Computed values

[HSEsol] chalcopyrite cadmium germanium diarsenide: isotropic shear modulus = 33.9 GPa, isotropic Young's modulus = 87.1 GPa, isotropic Poisson's ratio = 0.284, elastic constant C11 = 101 GPa, elastic constant C12 = 51.3 GPa, elastic constant C13 = 53.1 GPa; vs measured: shear modulus = 28 GPa, Young's modulus = 76.2 GPa, Poisson's ratio = 0.32, C11 = 98 GPa (single crystal), C12 = 60.5 GPa (single crystal), C13 = 59.6 GPa (single crystal)
[optB88-vdW] bixbyite In2O3 in Ia-3: isotropic shear modulus = 57.5 GPa, isotropic Young's modulus = 153 GPa, isotropic Poisson's ratio = 0.330, elastic constant C11 = 226 GPa, elastic constant C12 = 112 GPa, elastic constant C13 = 112 GPa; vs measured: In2O3 (phase not stated): Young's modulus = 160.03 GPa (film, 298 K, crystallised by plasma bombardment at -800 V bias, on glass, 30 nm indentation depth, nanoindentation)
[r2SCAN meta-GGA] zinc-blende ZnS: isotropic shear modulus = 36.2 GPa, isotropic Young's modulus = 94.3 GPa, isotropic Poisson's ratio = 0.301, elastic constant C11 = 108 GPa, elastic constant C12 = 64.4 GPa, elastic constant C13 = 64.4 GPa; vs measured: shear modulus = 32.3 GPa (sphalerite), Young's modulus = 74 GPa (polycrystal, standard CVD), Poisson's ratio = 0.29 (sphalerite, CVD material), C11 = 106.7 GPa (zincblende), C12 = 62.7 GPa (zinc blende)
[B3LYP] rutile manganese difluoride: isotropic shear modulus = 30.7 GPa, isotropic Young's modulus = 82.4 GPa, isotropic Poisson's ratio = 0.344, elastic constant C11 = 103 GPa, elastic constant C12 = 79.1 GPa, elastic constant C13 = 69.5 GPa; vs measured: shear modulus = 31.65 GPa (rutile, 300 K, Hill average of single-crystal constants, pulse ultrasonic), Poisson's ratio = 0.346 (rutile, 298 K, Hill average from single-crystal elastic constants, ultrasonic pulse), C11 = 103 GPa (rutile, single crystal, ultrasonic light diffraction), C12 = 81.6 GPa (rutile, single crystal, ultrasonic light diffraction), C13 = 70.7 GPa (rutile, single crystal, 300 K, ultrasonic velocity)
[vdW-DF3-opt2] hcp zinc metal: isotropic shear modulus = 37.6 GPa, isotropic Young's modulus = 94.7 GPa, isotropic Poisson's ratio = 0.259, elastic constant C11 = 193 GPa, elastic constant C12 = 54.7 GPa; vs measured: shear modulus = 43 GPa (low reliability), Young's modulus = 100 GPa (hcp), Poisson's ratio = 0.25 (polycrystal, 295 K), C11 = 159 GPa (single crystal), C12 = 34.2 GPa (hcp)
[r2SCAN+D3] Bi2Ge3O9 in P63/m: isotropic shear modulus = 36.3 GPa, isotropic Young's modulus = 89.3 GPa, isotropic Poisson's ratio = 0.232, elastic constant C11 = 117 GPa, elastic constant C12 = 20.4 GPa, elastic constant C13 = 35.4 GPa
[HSE06+D3] Si2ON2 in Cmc21: isotropic shear modulus = 101 GPa, isotropic Young's modulus = 237 GPa, isotropic Poisson's ratio = 0.177, elastic constant C11 = 307 GPa, elastic constant C12 = 62.9 GPa, elastic constant C13 = 42.2 GPa; vs measured: shear modulus = 92 GPa (ceramic, hot-pressed), Young's modulus = 222 GPa (ceramic, hot pressed with 5 wt% MgO, 99% dense), Poisson's ratio = 0.2 (ceramic, extrapolated to zero porosity, MgO additive, ultrasonic phase comparison)
[HSE06 hybrid DFT] hexagonal close-packed technetium: isotropic shear modulus = 132 GPa, isotropic Young's modulus = 350 GPa, isotropic Poisson's ratio = 0.330, elastic constant C11 = 552 GPa, elastic constant C12 = 269 GPa, elastic constant C13 = 205 GPa; vs measured: shear modulus = 123 GPa (hcp, polycrystal, 298 K), Young's modulus = 328 GPa (hcp, polycrystal, 78 K), Poisson's ratio = 0.31 (hcp)
[revPBE+D3] CoF2 in P42/mnm (remark: D3 may have made this false): isotropic shear modulus = 28.6 GPa, isotropic Young's modulus = 78.2 GPa, isotropic Poisson's ratio = 0.369, elastic constant C11 = 109 GPa, elastic constant C12 = 96.6 GPa, elastic constant C13 = 79.7 GPa; vs measured: shear modulus = 39.22 GPa (rutile, 298 K, Hill average from single-crystal elastic constants, resonance), Poisson's ratio = 0.347 (rutile, 298 K, Hill average from single-crystal elastic constants, ultrasonic pulse)
[vdW-DF3-opt2] beryl (Be3Al2Si6O18): isotropic shear modulus = 72.6 GPa, isotropic Young's modulus = 191 GPa, isotropic Poisson's ratio = 0.318, elastic constant C11 = 292 GPa, elastic constant C12 = 126 GPa, elastic constant C13 = 118 GPa; vs measured: shear modulus = 79.2 GPa (beryl, 298 K, Voigt-Reuss-Hill average), Poisson's ratio = 0.309 (beryl, single crystal, 298 K, sample of density 2.698 g/cm3, Hill average from single-crystal elastic constants, ultrasonic pulse), C11 = 280 GPa (beryl, single crystal, adiabatic), C12 = 128.9 GPa (hexagonal, single crystal, 298 K), C13 = 118.5 GPa (hexagonal, single crystal, 298 K)
[r2SCAN meta-GGA] calcium titanosilicate in C2/c: isotropic shear modulus = 75.5 GPa, isotropic Young's modulus = 191 GPa, isotropic Poisson's ratio = 0.266, elastic constant C11 = 208 GPa, elastic constant C12 = 80.6 GPa, elastic constant C13 = 65.4 GPa
[HSEsol] rock-salt barium monoxide: isotropic shear modulus = 39.5 GPa, isotropic Young's modulus = 102 GPa, isotropic Poisson's ratio = 0.294, elastic constant C11 = 142 GPa, elastic constant C12 = 52.7 GPa, elastic constant C13 = 52.7 GPa; vs measured: shear modulus = 36.79 GPa (rock salt, 296 K, adiabatic, Hill average of single-crystal constants, ultrasonic pulse), Poisson's ratio = 0.287 (rock salt, 296 K, adiabatic, Hill average of single-crystal constants, ultrasonic pulse), C11 = 125.7 GPa (single crystal, 293 K, ultrasonic), C12 = 48.1 GPa (single crystal, 293 K, ultrasonic)
[AM05] molybdenum: isotropic shear modulus = 129 GPa, isotropic Young's modulus = 336 GPa, isotropic Poisson's ratio = 0.303, elastic constant C11 = 504 GPa, elastic constant C12 = 174 GPa, elastic constant C13 = 174 GPa; vs measured: shear modulus = 120 GPa (polycrystal, arc-cast), Young's modulus = 320 GPa (fiber), Poisson's ratio = 0.307, C11 = 463.7 GPa (bcc, 298 K), C12 = 176 GPa (single crystal, 293 K, ultrasonic)
[r2SCAN+D3] V2GeC MAX phase: isotropic shear modulus = 114 GPa, isotropic Young's modulus = 288 GPa, isotropic Poisson's ratio = 0.267, elastic constant C11 = 314 GPa, elastic constant C12 = 139 GPa, elastic constant C13 = 158 GPa
[SCAN] portlandite (hydrated lime): isotropic shear modulus = 33.1 GPa, isotropic Young's modulus = 80.2 GPa, isotropic Poisson's ratio = 0.212, elastic constant C11 = 123 GPa, elastic constant C12 = 35.6 GPa, elastic constant C13 = 19.5 GPa; vs measured: shear modulus = 20.9 GPa (single crystal, Brillouin scattering), Young's modulus = 52.2 GPa (single crystal, Brillouin scattering), Poisson's ratio = 0.225 (portlandite, polycrystal average from single-crystal elastic constants, Brillouin spectroscopy), C11 = 102 GPa (portlandite, single crystal, Brillouin spectroscopy), C12 = 36.18 GPa (portlandite), C13 = 8.4 GPa (single crystal, Brillouin scattering)
[optB88-vdW] spinel tricobalt tetraoxide: isotropic shear modulus = 82.2 GPa, isotropic Young's modulus = 219 GPa, isotropic Poisson's ratio = 0.329, elastic constant C11 = 304 GPa, elastic constant C12 = 166 GPa, elastic constant C13 = 166 GPa; vs measured: shear modulus = 83.7 GPa (polycrystal, 295 K, resonant ultrasound spectroscopy), Young's modulus = 219 GPa (polycrystal, 295 K, resonant ultrasound spectroscopy), Poisson's ratio = 0.308 (polycrystal, 295 K, resonant ultrasound spectroscopy)
[r2SCAN+D3] neighborite (sodium magnesium trifluoride): isotropic shear modulus = 48.0 GPa, isotropic Young's modulus = 120 GPa, isotropic Poisson's ratio = 0.252, elastic constant C11 = 155 GPa, elastic constant C12 = 45.7 GPa, elastic constant C13 = 58.4 GPa; vs measured: shear modulus = 46.7 GPa (perovskite, 298 K, Voigt-Reuss-Hill average)
[revTPSS] CuAu-type NbIr: isotropic shear modulus = 120 GPa, isotropic Young's modulus = 314 GPa, isotropic Poisson's ratio = 0.315, elastic constant C11 = 480 GPa, elastic constant C12 = 142 GPa, elastic constant C13 = 210 GPa; vs measured: Young's modulus = 268 GPa (L1_0)
[PBE0] 2H-tin(IV) sulfide: isotropic shear modulus = 12.1 GPa, isotropic Young's modulus = 29.6 GPa, isotropic Poisson's ratio = 0.223, elastic constant C11 = 116 GPa, elastic constant C12 = 29.2 GPa, elastic constant C13 = 0.9 GPa
[rev-vdW-DF2] calcite-type magnesium carbonate: isotropic shear modulus = 67.6 GPa, isotropic Young's modulus = 168 GPa, isotropic Poisson's ratio = 0.245, elastic constant C11 = 254 GPa, elastic constant C12 = 71.9 GPa, elastic constant C13 = 56.4 GPa; vs measured: shear modulus = 68 GPa (magnesite), Young's modulus = 169.7 GPa (magnesite), Poisson's ratio = 0.251 (calcite type, 298 K, Hill average of single-crystal stiffnesses, ultrasonic pulse), C11 = 259 GPa (magnesite), C12 = 82.9 GPa (Brillouin spectroscopy), C13 = 58.8 GPa (ultrasonic)
[vdW-DF2] Bi2Ga4O9 in Pbam: isotropic shear modulus = 46.9 GPa, isotropic Young's modulus = 118 GPa, isotropic Poisson's ratio = 0.259, elastic constant C11 = 116 GPa, elastic constant C12 = 59.6 GPa, elastic constant C13 = 45.4 GPa
[GGA-PBE] hexagonal lanthanum(III) oxide: isotropic shear modulus = 36.6 GPa, isotropic Young's modulus = 99.2 GPa, isotropic Poisson's ratio = 0.355, elastic constant C11 = 197 GPa, elastic constant C12 = 118 GPa, elastic constant C13 = 77.5 GPa
[MS2] gamma-nickel(II) orthosilicate: isotropic shear modulus = 101 GPa, isotropic Young's modulus = 264 GPa, isotropic Poisson's ratio = 0.304, elastic constant C11 = 370 GPa, elastic constant C12 = 153 GPa, elastic constant C13 = 153 GPa; vs measured: shear modulus = 106 GPa (spinel, single crystal, 298 K), C11 = 366 GPa (single crystal, 293 K, Brillouin spectroscopy), C12 = 155 GPa (spinel, single crystal, 298 K); Ni2SiO4 (olivine, Pnma): Poisson's ratio = 0.29 (single crystal, 298 K, Hill average of single-crystal constants, Brillouin scattering)
[r2SCAN meta-GGA] rock-salt LaS in Fm-3m: isotropic shear modulus = 41.4 GPa, elastic constant C12 = 26.7 GPa, elastic constant C13 = 26.7 GPa
[vdW-DF2] cubic potassium tantalum oxide: isotropic shear modulus = 117 GPa, isotropic Young's modulus = 287 GPa, isotropic Poisson's ratio = 0.231, elastic constant C11 = 385 GPa, elastic constant C12 = 73.9 GPa, elastic constant C13 = 73.9 GPa; vs measured: shear modulus = 124 GPa, Young's modulus = 316 GPa, Poisson's ratio = 0.27, C11 = 393.6 GPa, C12 = 103 GPa (cubic, single crystal, 298 K)
[GGA-PBE] Bi12GeO20 in I23: isotropic shear modulus = 27.4 GPa, isotropic Young's modulus = 69.5 GPa, isotropic Poisson's ratio = 0.267, elastic constant C11 = 103 GPa, elastic constant C12 = 23.3 GPa, elastic constant C13 = 23.3 GPa; vs measured: shear modulus = 34.95 GPa (cubic, single crystal, 295 K, Hill average of single-crystal constants, adiabatic, resonance), Young's modulus = 82 GPa, Poisson's ratio = 0.216 (cubic, single crystal, 295 K, Hill average of single-crystal constants, adiabatic, resonance), C11 = 126 GPa, C12 = 30.5 GPa (single crystal, 300 K)